formula	space group	system	theory	remark	result	experiment
AgC₃N₃Rb₂S₃	P2₁/c	-	r2SCAN shifted to the HSE06 gap	-	principal refractive index at 589 nm (33° from a) 1.82; refractive index nb at 589 nm 1.86; refractive index at 589 nm at 51° to the c axis 1.87	-
C26H30N2NiO4P2S4	P-1	-	r2SCAN+rVV10	-	electron density-of-states effective mass 8.6 mₑ; conduction band effective density of states Nc at 300 K 6.4e+20 cm⁻³; spacing of the two lowest conduction bands in the spin channel of the CBM 0.19 eV; absolute energy difference between the majority- and minority-spin conduction band edges 0.32 eV; mh 24 mₑ; density-of-states mass md* for holes 6.9 mₑ	-
ScZr5N4	C2/m	-	r2SCAN	-	ρλ figure of merit along the worst transport axis 38.6 ×10⁻¹⁶ Ω m²	-
copper indium diselenide (CuInSe₂)	P2/m	-	r2SCAN+rVV10	-	average volume per atom 24 Å³ per atom	CuInSe2 (I-42d): volume 24.30 Å³/atom (293 K, diffraction)
CuMgPd₂	P4/mmm	-	PBEsol	-	ΔHf -0.5 eV per atom	-
FeMnNb	Imma	-	rMS-RPBEl	-	average volume per atom 13 Å³ per atom	-
Pm3̄m FeNi₃(111) contact to P6₃/mmc BaAgSb(0001)	-	-	r2SCAN+rVV10 with HSE06 band edges	this method failed a lab check: a barrier's change between two metals on one substrate	electron injection barrier 0.82 eV; hole injection barrier -0.47 eV	-
a-Zr₀.₄₅Si₀.₂₉Ti₀.₂Mo₀.₀₆	-	-	r2SCAN	a learned potential made the glass	density 5.726 g/cc; average number of nearest neighbors per atom 11.927; mean nearest-neighbour bond distance 2.991 Å; formation energy E_f -0.442 eV per atom	-
magnesium sulfate (MgSO₄)	Cmcm	N_O, 8g site at (0.23, 0.46, 0.25)	r2SCAN with HSE06 band edges	further charges may be stable	no-phonon line energy for electron trapping by the defect in charge state 0 4.70 eV; reorganisation energy λ for electron capture by a centre of charge 0 1.55 eV; mean phonon energy of the q → q − 1 electron-capture transition with q = 0 97 meV; lower bound on the electron–phonon coupling strength (Huang–Rhys S) for electron capture at defect charge 0 16.0; classical CC-diagram barrier to nonradiative electron trapping by a defect of charge 0 1.61 eV; emission peak energy for radiative electron capture in charge state 0 3.16 eV	-
Er₃GaS₆	Cmc2₁	T = 600 K	r2SCAN	-	lattice contribution to the thermal conductivity parallel to a 1.8 W m⁻¹ K⁻¹; lattice thermal conductivity along the b axis 1.3 W m⁻¹ K⁻¹; LTC along the c-axis 1.9 W m⁻¹ K⁻¹	-
Al₂SiU	P4/mmm	-	r2SCAN	-	total magnetic moment per atom 0.0 Bohr magnetons per atom	-
Fm-3m NaCl(100) on Cmcm La3TaO7(100)	-	-	r2SCAN+rVV10	-	work of separation 0.833 J/m2; shortest nearest-neighbour distance across the interface 2.21 Å; potential step due to the interface dipole 2.69 eV	-
Al₆Ga₂Mn	P6̄2m	-1% strain applied along the [0001] axis	HSE06	-	average volume per atom 15 Å³ per atom	-
AlGa₂InP₄	P3m1	-	PET-MAD-S 1.6 (machine-learned potential)	-	orientation-averaged phonon thermal conductivity at 300 K 39.16 W m⁻¹ K⁻¹; phonon thermal conductivity κph in the plane normal to c at 300 K 45.03 W m⁻¹ K⁻¹; lattice thermal conductivity κL along c at 300 K 27.43 W m⁻¹ K⁻¹; isotropic average of the lattice thermal conductivity tensor at 300 K in the absence of isotopic disorder 40.07 W m⁻¹ K⁻¹	-
NbWMo2	Imm2	-	HSE06	-	ΔHf -0.1 eV per atom	-
Co₄Ni₃Pd₃	P3m1	+2% strain applied along the [112̄0] axis	PBEsol	-	avg. transverse strain εT -0.615 %	-